First-principles data

tetragonal RbCl2F [P4/mmm] was studied in HSE06 hybrid DFT, where its calculated smallest direct band-gap energy Eg,dir equals 3.99 eV. Within r2SCAN+U, orthorhombic CrAs3O6 [Ima2] is found to have a calculated smallest direct band-gap energy Eg,dir of 2.91 eV. monoclinic potassium metaphosphate [P21/c] was studied in HSE06 hybrid DFT, where its calculated smallest direct band-gap energy Eg,dir equals 7.30 eV. Within r2SCAN meta-GGA, orthorhombic RuK3O3 [Cmcm] is found to have a calculated smallest direct band-gap energy Eg,dir of 1.08 eV. rhombohedral K3O4N [R3m] was studied in HSE06 hybrid DFT, where its calculated smallest direct band-gap energy Eg,dir equals 1.28 eV. rhombohedral LuAlB2O6 [R-3] was studied in PBE0, where its calculated smallest direct band-gap energy Eg,dir equals 8.64 eV and its D_calc equals 5.58 g/cm^3. Within HSE06 hybrid DFT, CsSnF3 [R3m] is found to have a calculated smallest direct band-gap energy Eg,dir of 4.26 eV. SrBe3O4 [P-62c] was studied in HSE06 hybrid DFT, where its calculated smallest direct band-gap energy Eg,dir equals 5.72 eV. Within HSE06 hybrid DFT, Ca3Lu2Hf3O12 [P1] is found to have a calculated smallest direct band-gap energy Eg,dir of 6.09 eV. rhombohedral LaFrS2 [R3m] was studied in HSE06 hybrid DFT, where its calculated smallest direct band-gap energy Eg,dir equals 3.71 eV. Within HSE06 hybrid DFT, rhombohedral BeCs4P2 [R-3m] is found to have a calculated smallest direct band-gap energy Eg,dir of 2.15 eV. monoclinic Sb3O4F [P2/c] was studied in HSE06 hybrid DFT, where its calculated smallest direct band-gap energy Eg,dir equals 3.75 eV. Within r2SCAN meta-GGA, BeB2Te4 [I-4] (no spin) is found to have a calculated smallest direct band-gap energy Eg,dir of 1.75 eV. tetragonal SnInAgSe4 [I-4] was studied in HSE06 hybrid DFT, where its calculated smallest direct band-gap energy Eg,dir equals 1.56 eV. Within HSE06 hybrid DFT, marshite (copper monoiodide) is found to have a calculated smallest direct band-gap energy Eg,dir of 2.67 eV. Measurements on it find a band gap of 2.95 eV. Within r2SCAN+D4, Ge2O3Cl2 [Ccc2] is found to have a calculated smallest direct band-gap energy Eg,dir of 4.60 eV.